{"formula": "Ca2MgH6", "sg": "P-3m1", "xc": "HSE06", "hole mass (harmonic mean over directions) [m_e]": 0.408}
{"formula": "hexagonal Ba₄OCl₆", "sg": "P6₃mc, #186", "xc": "r²SCAN+rVV10 and r²SCAN", "largest shear thickness coupling k2 [%]": 3.9, "largest clamped film e31f [C/m²]": 0.28, "largest harvesting figure [GPa]": 1.1}
{"formula": "CoFeSc2GaO7", "sg": "P63mc", "xc": "LDA+U", "twist of the spin spiral, by the generalised Bloch theorem [° per nm]": 728}
{"formula": "Pb3O4", "sg": "Pbam", "experiment": "Pb3O4 (minium, P42/mbc): highest zone-centre phonon 548 cm⁻¹ (powder, 295 K, micro-Raman)", "xc": "r2SCAN", "remark": "without LO-TO splitting", "highest zone-center phonon [cm-1]": 516}
{"formula": "3R-AlAgO₂", "case": "under an applied pressure of 3 GPa", "xc": "PBEsol", "bulk modulus [GPa]": 185}
{"formula": "AgPO3", "sg": "P21/c", "case": "Sr on Ag's site, in the growth that favours it most", "xc": "r²SCAN with HSE06 band edges", "formation energy with Fermi level at valence band top (charge +1) [eV]": -0.14, "formation energy with Fermi level at valence band top (charge -1) [eV]": 5.76}
{"formula": "spinel Cr₂CdS₄", "xc": "r2SCAN", "formation energy [eV/atom]": -1.01}
{"formula": "trigonal V₂CoRaNa₂O₈", "sg": "P3̄, #147", "xc": "r²SCAN+U", "quadrupole coupling size (V) [MHz]": 1.96, "highest NQR line (V) [MHz]": 0.420}
{"formula": "trigonal InBiTe", "sg": "P3̄m1, #164", "xc": "r²SCAN+rVV10", "volume [Å³/atom]": 36.6}
{"formula": "Ba3ScB9O18", "sg": "P63/m", "xc": "r2SCAN", "mean Bader charge (Ba) [e]": 1.70, "mean Bader charge (Sc) [e]": 2.20, "mean Bader charge (B) [e]": 2.41, "mean Bader charge (O) [e]": -1.61}
{"formula": "tetragonal Sn₅Ru₈Ta₃", "sg": "P4/mmm, #123", "case": "compare: mixture", "xc": "RPBE", "band gap in RPBE [eV]": 0.00}
{"formula": "monoclinic In₂Ba₃As₄", "sg": "C2/c, #15", "case": "temperature: 600 K", "xc": "r²SCAN+rVV10", "lattice thermal conductivity (a) [W/(m K)]": 0.65, "lattice thermal conductivity (b) [W/(m K)]": 0.65, "lattice thermal conductivity (c) [W/(m K)]": 0.52}
{"formula": "orthorhombic Nb₂Ba₂O₇", "sg": "Cmc2₁, #36", "case": "(100)-oriented surface, Nb2Ba2O7-terminated, with Nb2Ba2O7 beneath", "xc": "r2SCAN", "filled surface states above valence top [eV]": 0.56, "empty surface states below conduction bottom [eV]": 0.42, "tensile surface stress averaged over directions [N/m]": 0.2}
{"formula": "orthorhombic GaIn₅Ag₆", "sg": "Immm, #71", "xc": "r2SCAN", "electrons per atom (filled shells, Ag 4d)": 9.8, "band centre from the Fermi level (filled shells, Ag 4d) [eV]": -5.18, "electrons per atom (filled shells, In 5s)": 1.2, "band centre from the Fermi level (filled shells, In 5s) [eV]": -5.65, "electrons per atom (filled shells, In 5p)": 2.3, "band centre from the Fermi level (filled shells, In 5p) [eV]": -3.66}
{"formula": "triclinic Ti₄GeSi₇", "sg": "P1̄, #2", "xc": "r2SCAN", "density [g/cm³]": 4.42, "energy above competing phases [meV/atom]": 21, "cohesive energy [eV/atom]": 5.13, "states at Fermi level [per eV per atom]": 0.23}
{"formula": "a-La–Sr–O (22.2 at.% La, 22.2 at.% Sr and 55.6 at.% O)", "xc": "r²SCAN+rVV10", "remark": "a learned potential made the glass", "electronic dielectric constant": 3.77, "static dielectric constant": 19.8}